How well do first-principles methods describe zinc-blende CdTe (F-43m)?

Heat capacity at 300 K: calculated: r2SCAN 48.9 J/(K mol CdTe); LDA 48.68 J/(K mol CdTe); r²SCAN+rVV10 48.8 J/(K mol CdTe); PBEsol 48.82 J/(K mol CdTe); r²SCAN+rVV10, quasi-harmonic to first order, at constant pressure, with the electrons' part, if any 48.8 J/(K mol CdTe) | lab: 50.21 J/(mol K) (heat capacity, 298.15 K)
LO phonon: calculated: r2SCAN 162 cm⁻¹; revPBE+D3 167 cm⁻¹; PBE 154 cm⁻¹; r²SCANh 164 cm⁻¹; RPBE 147 cm⁻¹; PBEsol 162 cm⁻¹; PBE+D3 163 cm⁻¹; HSE06+D3 175 cm⁻¹; revPBE 149 cm⁻¹; HSE06 163 cm⁻¹; HSEsol 169 cm⁻¹; r²SCAN0 168 cm⁻¹; LDA 167 cm⁻¹; PBE0 164 cm⁻¹ | lab: 21.3 meV, or 172 cm⁻¹
Highest zone-center phonon (calculated without LO-TO splitting): calculated: PBE+D3 141 cm⁻¹; optB86b-vdW 137 cm⁻¹; PBE+D3(BJ) 142 cm⁻¹; CHGNet 0.3.0+D3(BJ) (machine-learned potential) 115.1 cm⁻¹; PBE0 136 cm⁻¹; PET-MAD-S 1.6 (machine-learned potential) 131.7 cm⁻¹; PW91 131.4 cm⁻¹; PET-OMat-S+D3(BJ) (machine-learned potential) 139.3 cm⁻¹; vdW-DF-cx 140 cm⁻¹; r2SCAN 136.9 cm⁻¹; HSE06+D3 150 cm⁻¹; HSE06 135 cm⁻¹; rev-vdW-DF2 136 cm⁻¹; LDA 151.2 cm⁻¹ | lab: 141 cm⁻¹ (Raman scattering)